Simulation summary

Crystal	Symmetry	Case	Functional	Remark	Result	experiment
CaScAuSn	F$\bar{4}$3m, No. 216	-	r²SCAN	-	average partial charge on calcium by Bader partitioning 1.34 e; average partial charge on scandium by Bader partitioning 1.53 e; average partial charge on gold by Bader partitioning -1.46 e; average partial charge on tin by Bader partitioning -1.41 e	-
MgRh$_3$O$_6$	P2/m, No. 10	-	HSE	-	largest unsigned sphere-projected magnetic moment among rhodium sites 0.53 μB	-
VCr2	Cmcm	-	r2SCAN + spin-orbit coupling	-	V orbital moment for magnetization along the a axis -0.016 μB; μ$_{orb}$ of V (spins ∥ b) -0.018 μB	-
Ni$_8$B$_3$C	P422, No. 89	(110) biaxial strain, ε = +1.2%	r²SCAN	-	cell length a 4.894 Å; c lattice constant 4.321 Å; D$_{calc}$ 8.250 g/cm³; average nearest-neighbor distance 2.095 Å; smallest first-neighbour distance of boron 2.083 Å; longest B–X distance (X = first-shell neighbor) 2.161 Å	-
SrCe(PO$_4$)$_2$	C2/m, No. 12	-	r²SCAN	-	NN P–O separation 1.50 Å; NN Ce–O separation 2.21 Å; NN Sr–O separation 2.53 Å	-
Cs(C$_2$HO$_4$)(C$_2$H$_2$O$_4$)·2H$_2$O	P$\bar{1}$, No. 2	(10$\bar{1}$) face, outermost layer O, subsurface 2 H	r2SCAN+rVV10	-	E − E$_{VBM}$ of occupied surface states 0.20 eV; direction-averaged surface stress (tensile positive) 0.1 N/m	-
Pd$_3$Se$_4$	Fd$\bar{3}$m, No. 227	-	r²SCAN	-	shear modulus of elasticity 16.2 GPa; Young modulus 46.0 GPa; Poisson ratio (ν) 0.42; D$_{calc}$ 7.19 g/cm³; bulk modulus under hydrostatic loading 96.1 GPa; universal anisotropy index A^U 0.14	-
CaAsP$_2$	P$\bar{1}$, No. 2	-	r²SCAN	-	average partial charge on calcium by Bader partitioning 1.45 e; average partial charge on arsenic by Bader partitioning -0.58 e; average partial charge on phosphorus by Bader partitioning -0.43 e	-
Co$_3$Ge$_2$	R$\bar{3}$m, No. 166	neutral $\mathrm{V_{Co}}$ center, in the cobalt-rich limit	r²SCAN	-	unrelaxed defect formation energy 1.03 eV; ΔM$_{net}$ 0.6 μB	-
amorphous (Al$_2$O$_3$)$_{0.315}$(SiO$_2$)$_{0.601}$(P$_2$O$_5$)$_{0.084}$	-	-	r2SCAN+rVV10	a learned potential made the glass; this method failed its lab check; its conductivities tend to be low	harmonic (Allen-Feldman) thermal conductivity at 600 K 1.16 W/(m·K)	-
BaSrMgTaO6	F-43m	-	r²SCAN	-	K$_0$ 132 GPa	-
YCo$_2$B$_2$	C2/c, No. 15	-	r²SCAN	-	ΔE$_f$ -0.4 eV atom⁻¹	-
Ag$_6$TaF$_{12}$	R$\bar{3}$, No. 148	-	r²SCAN	may be too low, without LO-TO splitting	phonon cutoff frequency 679 cm-1	-
ferroelectric CsH$_2$AsO$_4$	-	-	r²SCAN	-	elastic constant C$_{44}$ 6.8 GPa; elastic constant C$_{55}$ 7.1 GPa; elastic constant C$_{66}$ 29.9 GPa	-
CdCN$_2$	R$\bar{3}$m, No. 166	(0001) biaxial strain, ε = -1%	GGA-PBEsol	-	V/N 13 Å³ per atom	unstrained CdCN2 (R-3m): volume = 13.10 Å³/atom (diffraction)
amorphous (La$_2$O$_3$)$_{0.351}$(SiO$_2$)$_{0.649}$	-	-	a learned potential	-	mass density ρ$_m$ 4.632 g/cm³; atomic density 67.283 atoms/nm³; average cation coordination number 5.729	-
MnPdCu$_6$	P$\bar{6}$m2, No. 187	-	r2SCAN + spin-orbit coupling	-	spin part of the magnetisation 0.50 T	-
Ca$_3$Ag$_3$SiP$_2$	P$\bar{6}$2m, No. 189	-	r²SCAN	-	real part of the dielectric function at 633 nm 15; absorptive part ε$_2$ of the complex permittivity for 633 nm light 3.4	-
Li$_2$PrNpO$_2$Se$_2$	P4mm, No. 99	-	r²SCAN	-	NN Np–O separation 2.34 Å; NN Pr–O separation 2.37 Å; NN Li–Se separation 2.52 Å	-
Sr$_3$Ga$_3$Ge$_2$TaO$_{14}$	P321, No. 150	-	r²SCAN	-	F$_{vib}$(50 K) 67 meV/atom; F$_{vib}$(100 K) 65 meV/atom; F$_{vib}$(200 K) 54 meV/atom; F$_{vib}$(298 K) 36 meV/atom; F$_{vib}$(600 K) -56 meV/atom; F$_{vib}$(1000 K) -232 meV/atom	-
Ca$_2$BiVO$_6$	Cmc2$_1$, No. 36	-	r2SCAN+rVV10	-	ΔE$_f$ -2.8 eV atom⁻¹	-
Zr$_3$GeO$_8$	I$\bar{4}$2m, No. 121	conduction electrons	r2SCAN + spin-orbit coupling	-	thermoelectric power (TEP) at 900 K with doping of 1e+18 per cubic centimetre -823 μV/K; thermoelectric power (TEP) at 900 K with doping of 1e+19 per cubic centimetre -624 μV/K; thermoelectric power (TEP) at 900 K with doping of 1e+20 per cubic centimetre -427 μV/K; thermoelectric power (TEP) at 900 K with doping of 1e+21 per cubic centimetre -234 μV/K	-
Hf6Co7Al16	Fm-3m	(111) surface	r²SCAN	-	specific surface energy 2.0 J/m^2	-
Ca2Zn	I4/mmm	-	r²SCAN	-	NN Ca–Zn separation 3.16 Å	-